{"formula": "Mg₄PdPt₃", "sg": "R3̄m", "xc": "DFT (r2SCAN)", "E above hull [meV per atom]": 17, "crystal binding energy relative to isolated atoms [eV per atom]": 4.35, "total density of states (TDOS) at EF [per eV per atom]": 0.37, "band-structure Sommerfeld coefficient γ_band [mJ/(mol K²)]": 6.96, "mass density [g/cm³]": 10.57, "heat of formation with spin-orbit effects included [eV per atom]": -0.820}
{"formula": "ScRhPt₂", "sg": "P4/mmm", "xc": "DFT (r2SCAN)", "E above hull [meV per atom]": 0.0, "crystal binding energy relative to isolated atoms [eV per atom]": 6.19, "total density of states (TDOS) at EF [per eV per atom]": 0.77, "band-structure Sommerfeld coefficient γ_band [mJ/(mol K²)]": 7.28, "mass density [g/cm³]": 14.51, "heat of formation with spin-orbit effects included [eV per atom]": -0.966}
{"formula": "Mg₂Ir₂Zn", "sg": "P4/mbm", "xc": "DFT (r2SCAN)", "E above hull [meV per atom]": 56, "crystal binding energy relative to isolated atoms [eV per atom]": 4.16, "total density of states (TDOS) at EF [per eV per atom]": 0.50, "band-structure Sommerfeld coefficient γ_band [mJ/(mol K²)]": 5.90, "mass density [g/cm³]": 10.01, "heat of formation with spin-orbit effects included [eV per atom]": -0.316}
{"formula": "TiNbMoAl", "sg": "F4̄3m", "xc": "DFT (r2SCAN)", "E above hull [meV per atom]": 47, "crystal binding energy relative to isolated atoms [eV per atom]": 5.37, "total density of states (TDOS) at EF [per eV per atom]": 0.13, "band-structure Sommerfeld coefficient γ_band [mJ/(mol K²)]": 1.28, "mass density [g/cm³]": 6.70, "measured": "TiNbMoAl (bcc, Im-3m): density 6.5 g/cm³"}
{"formula": "NbMo2Si6", "sg": "C222", "xc": "DFT (r2SCAN)", "E above hull [meV per atom]": 32, "crystal binding energy relative to isolated atoms [eV per atom]": 5.54, "total density of states (TDOS) at EF [per eV per atom]": 0.25, "band-structure Sommerfeld coefficient γ_band [mJ/(mol K²)]": 5.31, "mass density [g/cm³]": 6.11}
{"formula": "CrCoB", "sg": "Pnma", "xc": "DFT (r2SCAN)", "E above hull [meV per atom]": 60, "crystal binding energy relative to isolated atoms [eV per atom]": 5.02, "total density of states (TDOS) at EF [per eV per atom]": 0.48, "band-structure Sommerfeld coefficient γ_band [mJ/(mol K²)]": 3.36, "mass density [g/cm³]": 7.32}
{"formula": "Mg3PdAu2Ga3", "sg": "P-62m", "xc": "DFT (r2SCAN)", "E above hull [meV per atom]": 0.0, "crystal binding energy relative to isolated atoms [eV per atom]": 3.25, "total density of states (TDOS) at EF [per eV per atom]": 0.34, "band-structure Sommerfeld coefficient γ_band [mJ/(mol K²)]": 7.20, "mass density [g/cm³]": 8.43, "heat of formation with spin-orbit effects included [eV per atom]": -0.529}
{"formula": "Zr₃Ni₂Cu₄", "sg": "P6̄2m", "xc": "DFT (r2SCAN)", "E above hull [meV per atom]": 6, "crystal binding energy relative to isolated atoms [eV per atom]": 4.95, "total density of states (TDOS) at EF [per eV per atom]": 0.57, "band-structure Sommerfeld coefficient γ_band [mJ/(mol K²)]": 12.06, "mass density [g/cm³]": 7.98}
{"formula": "BaCu₁₂Si₆", "sg": "R3̄m", "xc": "DFT (r2SCAN)", "E above hull [meV per atom]": 81, "crystal binding energy relative to isolated atoms [eV per atom]": 4.14, "total density of states (TDOS) at EF [per eV per atom]": 0.28, "band-structure Sommerfeld coefficient γ_band [mJ/(mol K²)]": 12.7, "mass density [g/cm³]": 6.34}
{"formula": "ErAuAl", "sg": "Pnma", "xc": "DFT (r2SCAN)", "remark": "4f levels left out", "E above hull [meV per atom]": 0.0, "total density of states (TDOS) at EF [per eV per atom]": 0.48, "band-structure Sommerfeld coefficient γ_band [mJ/(mol K²)]": 3.42, "mass density [g/cm³]": 10.73, "heat of formation with spin-orbit effects included [eV per atom]": -0.894}
{"formula": "NiRh₂Pd₂", "sg": "P3̄m1", "xc": "DFT (r2SCAN)", "E above hull [meV per atom]": 79, "crystal binding energy relative to isolated atoms [eV per atom]": 4.68, "total density of states (TDOS) at EF [per eV per atom]": 1.10, "band-structure Sommerfeld coefficient γ_band [mJ/(mol K²)]": 13.00, "mass density [g/cm³]": 11.42}
{"formula": "Ca₄As₃", "sg": "I4̄3d", "xc": "r2SCAN+rVV10", "E above hull [meV per atom]": 45, "crystal binding energy relative to isolated atoms [eV per atom]": 3.92, "total density of states (TDOS) at EF [per eV per atom]": 0.76, "band-structure Sommerfeld coefficient γ_band [mJ/(mol K²)]": 12.53, "mass density [g/cm³]": 3.65}
{"formula": "CrFe₄Ir", "sg": "F4̄3m", "xc": "DFT (r2SCAN)", "E above hull [meV per atom]": 113, "crystal binding energy relative to isolated atoms [eV per atom]": 4.88, "total density of states (TDOS) at EF [per eV per atom]": 0.48, "band-structure Sommerfeld coefficient γ_band [mJ/(mol K²)]": 6.72, "mass density [g/cm³]": 10.25, "heat of formation with spin-orbit effects included [eV per atom]": -0.001}
{"formula": "Ca₂PdZn₄Ga₃", "sg": "P4̄m2", "xc": "DFT (r2SCAN)", "E above hull [meV per atom]": 52, "crystal binding energy relative to isolated atoms [eV per atom]": 2.70, "total density of states (TDOS) at EF [per eV per atom]": 0.36, "band-structure Sommerfeld coefficient γ_band [mJ/(mol K²)]": 8.5, "mass density [g/cm³]": 5.82}
{"formula": "ScMg2Ag", "sg": "I4/mmm", "xc": "DFT (r2SCAN)", "E above hull [meV per atom]": 0.0, "crystal binding energy relative to isolated atoms [eV per atom]": 2.74, "total density of states (TDOS) at EF [per eV per atom]": 0.52, "band-structure Sommerfeld coefficient γ_band [mJ/(mol K²)]": 4.96, "mass density [g/cm³]": 4.05}
{"formula": "VMo5Rh6", "sg": "Immm", "xc": "DFT (r2SCAN)", "E above hull [meV per atom]": 20, "crystal binding energy relative to isolated atoms [eV per atom]": 5.67, "total density of states (TDOS) at EF [per eV per atom]": 0.60, "band-structure Sommerfeld coefficient γ_band [mJ/(mol K²)]": 16.8, "mass density [g/cm³]": 11.1}
{"formula": "SrLa₂Te₃", "sg": "Immm", "xc": "r2SCAN+rVV10", "E above hull [meV per atom]": 33, "crystal binding energy relative to isolated atoms [eV per atom]": 4.86, "total density of states (TDOS) at EF [per eV per atom]": 0.51, "band-structure Sommerfeld coefficient γ_band [mJ/(mol K²)]": 7.14, "mass density [g/cm³]": 6.00, "heat of formation with spin-orbit effects included [eV per atom]": -1.868}
{"formula": "SrCe₂N₃", "sg": "P6₃/mmc", "xc": "DFT (r2SCAN)", "E above hull [meV per atom]": 13, "crystal binding energy relative to isolated atoms [eV per atom]": 5.50, "total density of states (TDOS) at EF [per eV per atom]": 0.76, "band-structure Sommerfeld coefficient γ_band [mJ/(mol K²)]": 10.74, "mass density [g/cm³]": 6.67}
{"formula": "NbRh₃Al₂", "sg": "P4/mmm", "xc": "DFT (r2SCAN)", "E above hull [meV per atom]": 0.0, "crystal binding energy relative to isolated atoms [eV per atom]": 5.95, "total density of states (TDOS) at EF [per eV per atom]": 0.31, "band-structure Sommerfeld coefficient γ_band [mJ/(mol K²)]": 4.44, "mass density [g/cm³]": 9.00}
{"formula": "LaRhIn₅", "sg": "P4/mmm", "xc": "DFT (r2SCAN)", "E above hull [meV per atom]": 0.0, "crystal binding energy relative to isolated atoms [eV per atom]": 3.63, "total density of states (TDOS) at EF [per eV per atom]": 0.33, "band-structure Sommerfeld coefficient γ_band [mJ/(mol K²)]": 5.46, "mass density [g/cm³]": 8.01, "measured": "Sommerfeld coefficient 5.698 mJ/(mol K²) (from the heat capacity)"}
{"formula": "CaLa₃Ru", "sg": "Pm3̄m", "xc": "DFT (r2SCAN)", "E above hull [meV per atom]": 37, "crystal binding energy relative to isolated atoms [eV per atom]": 4.21, "total density of states (TDOS) at EF [per eV per atom]": 0.80, "band-structure Sommerfeld coefficient γ_band [mJ/(mol K²)]": 9.40, "mass density [g/cm³]": 5.12}
{"formula": "Y₅BiP₄", "sg": "R3̄m", "xc": "DFT (r2SCAN)", "E above hull [meV per atom]": 20, "crystal binding energy relative to isolated atoms [eV per atom]": 5.35, "total density of states (TDOS) at EF [per eV per atom]": 0.17, "band-structure Sommerfeld coefficient γ_band [mJ/(mol K²)]": 3.9, "mass density [g/cm³]": 5.29, "heat of formation with spin-orbit effects included [eV per atom]": -1.704}
{"formula": "Mg₈Ir", "sg": "I4/mmm", "xc": "DFT (r2SCAN)", "E above hull [meV per atom]": 91, "crystal binding energy relative to isolated atoms [eV per atom]": 2.41, "total density of states (TDOS) at EF [per eV per atom]": 0.33, "band-structure Sommerfeld coefficient γ_band [mJ/(mol K²)]": 6.93, "mass density [g/cm³]": 3.58, "heat of formation with spin-orbit effects included [eV per atom]": -0.088}
{"formula": "SrPa₄O₁₀", "sg": "I4/mmm", "xc": "DFT (r2SCAN)", "E above hull [meV per atom]": 29, "crystal binding energy relative to isolated atoms [eV per atom]": 7.55, "total density of states (TDOS) at EF [per eV per atom]": 0.34, "band-structure Sommerfeld coefficient γ_band [mJ/(mol K²)]": 11.9, "mass density [g/cm³]": 9.46, "heat of formation with spin-orbit effects included [eV per atom]": -3.859}
{"formula": "Hf", "sg": "Fm3̄m", "xc": "DFT (r2SCAN)", "E above hull [meV per atom]": 85, "crystal binding energy relative to isolated atoms [eV per atom]": 6.28, "total density of states (TDOS) at EF [per eV per atom]": 1.34, "band-structure Sommerfeld coefficient γ_band [mJ/(mol K²)]": 3.17, "mass density [g/cm³]": 13.21, "heat of formation with spin-orbit effects included [eV per atom]": 0.083, "measured": "Hf (P63/mmc): Sommerfeld coefficient 2.15 mJ/(mol K²), density 13.09 g/cm³ (at STP); Hf (hexagonal, P63/mmc): cohesive energy 6.44 eV per atom"}
{"formula": "ordered SrMg₀.₈Zn₀.₂", "sg": "P4/mmm", "xc": "DFT (r2SCAN)", "E above hull [meV per atom]": 42, "crystal binding energy relative to isolated atoms [eV per atom]": 1.79, "total density of states (TDOS) at EF [per eV per atom]": 0.82, "band-structure Sommerfeld coefficient γ_band [mJ/(mol K²)]": 3.86, "mass density [g/cm³]": 2.83}
{"formula": "Ba₁₀Sr₆Ca", "sg": "P3̄1m", "xc": "DFT (r2SCAN)", "E above hull [meV per atom]": 54, "crystal binding energy relative to isolated atoms [eV per atom]": 1.92, "total density of states (TDOS) at EF [per eV per atom]": 1.04, "band-structure Sommerfeld coefficient γ_band [mJ/(mol K²)]": 41.8, "mass density [g/cm³]": 3.00}
{"formula": "Ba₂NiRhSi₂", "sg": "P4̄m2", "xc": "r2SCAN+rVV10", "E above hull [meV per atom]": 39, "crystal binding energy relative to isolated atoms [eV per atom]": 4.78, "total density of states (TDOS) at EF [per eV per atom]": 0.47, "band-structure Sommerfeld coefficient γ_band [mJ/(mol K²)]": 6.66, "mass density [g/cm³]": 5.07}
{"formula": "Ti6CO3N2", "sg": "C2/m", "xc": "DFT (r2SCAN)", "E above hull [meV per atom]": 25, "crystal binding energy relative to isolated atoms [eV per atom]": 6.70, "total density of states (TDOS) at EF [per eV per atom]": 0.42, "band-structure Sommerfeld coefficient γ_band [mJ/(mol K²)]": 11.9, "mass density [g/cm³]": 5.31}
{"formula": "SrZn2Ge2", "sg": "P4/nmm", "xc": "DFT (r2SCAN)", "E above hull [meV per atom]": 0.0, "crystal binding energy relative to isolated atoms [eV per atom]": 2.92, "total density of states (TDOS) at EF [per eV per atom]": 0.22, "band-structure Sommerfeld coefficient γ_band [mJ/(mol K²)]": 2.55, "mass density [g/cm³]": 5.98}
{"formula": "Ca₃La₃Ge₄", "sg": "Amm2", "xc": "DFT (r2SCAN)", "E above hull [meV per atom]": 34, "crystal binding energy relative to isolated atoms [eV per atom]": 4.19, "total density of states (TDOS) at EF [per eV per atom]": 0.39, "band-structure Sommerfeld coefficient γ_band [mJ/(mol K²)]": 9.1, "mass density [g/cm³]": 4.93}
{"formula": "AgCu₂AlSe₄", "sg": "I4̄2m", "xc": "DFT (r2SCAN)", "E above hull [meV per atom]": 47, "crystal binding energy relative to isolated atoms [eV per atom]": 3.47, "total density of states (TDOS) at EF [per eV per atom]": 0.80, "band-structure Sommerfeld coefficient γ_band [mJ/(mol K²)]": 15.12, "mass density [g/cm³]": 5.37}